DFT results

monoclinic KLa2Ga3GeAs4O2 in P2_1/m, #11, temperature: 300
functional: Boltzmann equation in PET-MAD, on a structure that the potential relaxed and DFT didn't
off-diagonal share of the lattice thermal conductivity at 300 K in an MLIP-based BTE calculation: 5.19 %
relative weight of the four-phonon channel in the scattering of phonons that carry heat, from MLIP-based Boltzmann transport at 300 K: 7.2 %
Λ at κ_cum/κ_L = 0.5 (MLP-based phonon BTE, 300 K): 26.0 nm
a-axis lattice thermal conductivity at 300 K (BTE, machine-learned potential): 5.87 W m⁻¹ K⁻¹
BTE-calculated LTC along the b axis at 300 K using a machine-learning force field (MLFF): 6.66 W m⁻¹ K⁻¹
κ_ph ∥ c (300 K, BTE, ML potential): 2.20 W m⁻¹ K⁻¹

trigonal HfSi2As2S2 in P-3m1, #164, temperature: 300
functional: Boltzmann equation in PET-MAD, on a structure that the potential relaxed and DFT didn't
off-diagonal share of the lattice thermal conductivity at 300 K in an MLIP-based BTE calculation: 0.32 %
relative weight of the four-phonon channel in the scattering of phonons that carry heat, from MLIP-based Boltzmann transport at 300 K: 10.5 %
Λ at κ_cum/κ_L = 0.5 (MLP-based phonon BTE, 300 K): 104.9 nm
a-axis lattice thermal conductivity at 300 K (BTE, machine-learned potential): 37.18 W m⁻¹ K⁻¹
BTE-calculated LTC along the b axis at 300 K using a machine-learning force field (MLFF): 37.18 W m⁻¹ K⁻¹
κ_ph ∥ c (300 K, BTE, ML potential): 0.64 W m⁻¹ K⁻¹

Al2GeSe in I-42d, temperature: 300
functional: Boltzmann equation in PET-MAD, on a structure that the potential relaxed and DFT didn't
off-diagonal share of the lattice thermal conductivity at 300 K in an MLIP-based BTE calculation: 1.00 %
relative weight of the four-phonon channel in the scattering of phonons that carry heat, from MLIP-based Boltzmann transport at 300 K: 12.0 %
Λ at κ_cum/κ_L = 0.5 (MLP-based phonon BTE, 300 K): 253.4 nm
a-axis lattice thermal conductivity at 300 K (BTE, machine-learned potential): 24.29 W m⁻¹ K⁻¹
BTE-calculated LTC along the b axis at 300 K using a machine-learning force field (MLFF): 24.29 W m⁻¹ K⁻¹
κ_ph ∥ c (300 K, BTE, ML potential): 24.05 W m⁻¹ K⁻¹

orthorhombic CuTa2O6 in Pmmm, #47, temperature: 300
functional: Boltzmann equation in PET-MAD, on a structure that the potential relaxed and DFT didn't
off-diagonal share of the lattice thermal conductivity at 300 K in an MLIP-based BTE calculation: 7.01 %
relative weight of the four-phonon channel in the scattering of phonons that carry heat, from MLIP-based Boltzmann transport at 300 K: 6.8 %
Λ at κ_cum/κ_L = 0.5 (MLP-based phonon BTE, 300 K): 26.4 nm
a-axis lattice thermal conductivity at 300 K (BTE, machine-learned potential): 10.56 W m⁻¹ K⁻¹
BTE-calculated LTC along the b axis at 300 K using a machine-learning force field (MLFF): 9.37 W m⁻¹ K⁻¹
κ_ph ∥ c (300 K, BTE, ML potential): 9.04 W m⁻¹ K⁻¹

triclinic CeHf7O16 in P1, #1, temperature: 300
functional: Boltzmann equation in PET-OMat, on a structure that the potential relaxed and DFT didn't
off-diagonal share of the lattice thermal conductivity at 300 K in an MLIP-based BTE calculation: 13.08 %
relative weight of the four-phonon channel in the scattering of phonons that carry heat, from MLIP-based Boltzmann transport at 300 K: 4.4 %
Λ at κ_cum/κ_L = 0.5 (MLP-based phonon BTE, 300 K): 30.6 nm
a-axis lattice thermal conductivity at 300 K (BTE, machine-learned potential): 5.06 W m⁻¹ K⁻¹
BTE-calculated LTC along the b axis at 300 K using a machine-learning force field (MLFF): 5.04 W m⁻¹ K⁻¹
κ_ph ∥ c (300 K, BTE, ML potential): 5.31 W m⁻¹ K⁻¹

cubic Cs4SnSeS3 in P-43n, #218, temperature: 300
functional: Boltzmann equation in PET-MAD, on a structure that the potential relaxed and DFT didn't
off-diagonal share of the lattice thermal conductivity at 300 K in an MLIP-based BTE calculation: 33.63 %
relative weight of the four-phonon channel in the scattering of phonons that carry heat, from MLIP-based Boltzmann transport at 300 K: 9.3 %
Λ at κ_cum/κ_L = 0.5 (MLP-based phonon BTE, 300 K): 33.3 nm
a-axis lattice thermal conductivity at 300 K (BTE, machine-learned potential): 0.42 W m⁻¹ K⁻¹
BTE-calculated LTC along the b axis at 300 K using a machine-learning force field (MLFF): 0.42 W m⁻¹ K⁻¹
κ_ph ∥ c (300 K, BTE, ML potential): 0.42 W m⁻¹ K⁻¹

cubic MgIn2O4 in Fd-3m, #227, temperature: 300
functional: Boltzmann equation in PET-MAD, on a structure that the potential relaxed and DFT didn't
off-diagonal share of the lattice thermal conductivity at 300 K in an MLIP-based BTE calculation: 2.33 %
relative weight of the four-phonon channel in the scattering of phonons that carry heat, from MLIP-based Boltzmann transport at 300 K: 3.6 %
Λ at κ_cum/κ_L = 0.5 (MLP-based phonon BTE, 300 K): 189.4 nm
a-axis lattice thermal conductivity at 300 K (BTE, machine-learned potential): 24.57 W m⁻¹ K⁻¹
BTE-calculated LTC along the b axis at 300 K using a machine-learning force field (MLFF): 24.57 W m⁻¹ K⁻¹
κ_ph ∥ c (300 K, BTE, ML potential): 24.57 W m⁻¹ K⁻¹

tetragonal Mg2CdSb2 in P4_2/nmc, #137, temperature: 300
functional: Boltzmann equation in PET-MAD, on a structure that the potential relaxed and DFT didn't
off-diagonal share of the lattice thermal conductivity at 300 K in an MLIP-based BTE calculation: 17.49 %
relative weight of the four-phonon channel in the scattering of phonons that carry heat, from MLIP-based Boltzmann transport at 300 K: 9.4 %
Λ at κ_cum/κ_L = 0.5 (MLP-based phonon BTE, 300 K): 36.9 nm
a-axis lattice thermal conductivity at 300 K (BTE, machine-learned potential): 1.08 W m⁻¹ K⁻¹
BTE-calculated LTC along the b axis at 300 K using a machine-learning force field (MLFF): 1.08 W m⁻¹ K⁻¹
κ_ph ∥ c (300 K, BTE, ML potential): 0.84 W m⁻¹ K⁻¹

tetragonal ordered Hg0.25Cd0.5Zn0.25S in P-42m, #111, temperature: 300
functional: Boltzmann equation in PET-MAD, on a structure that the potential relaxed and DFT didn't
off-diagonal share of the lattice thermal conductivity at 300 K in an MLIP-based BTE calculation: 6.97 %
relative weight of the four-phonon channel in the scattering of phonons that carry heat, from MLIP-based Boltzmann transport at 300 K: 30.6 %
Λ at κ_cum/κ_L = 0.5 (MLP-based phonon BTE, 300 K): 10.1 nm
a-axis lattice thermal conductivity at 300 K (BTE, machine-learned potential): 1.71 W m⁻¹ K⁻¹
BTE-calculated LTC along the b axis at 300 K using a machine-learning force field (MLFF): 1.71 W m⁻¹ K⁻¹
κ_ph ∥ c (300 K, BTE, ML potential): 1.81 W m⁻¹ K⁻¹

tetragonal CuInTe2 in P-4m2, #115, temperature: 300
functional: Boltzmann equation in PET-MAD, on a structure that the potential relaxed and DFT didn't
off-diagonal share of the lattice thermal conductivity at 300 K in an MLIP-based BTE calculation: 0.45 %
relative weight of the four-phonon channel in the scattering of phonons that carry heat, from MLIP-based Boltzmann transport at 300 K: 20.6 %
Λ at κ_cum/κ_L = 0.5 (MLP-based phonon BTE, 300 K): 120.3 nm
a-axis lattice thermal conductivity at 300 K (BTE, machine-learned potential): 10.31 W m⁻¹ K⁻¹
BTE-calculated LTC along the b axis at 300 K using a machine-learning force field (MLFF): 10.31 W m⁻¹ K⁻¹
κ_ph ∥ c (300 K, BTE, ML potential): 8.50 W m⁻¹ K⁻¹
observed: CuInTe2 (I-42d): thermal conductivity 5.5 W/(m K) (polycrystal, 300 K), thermal conductivity 5.4 W/(m K) (300 K)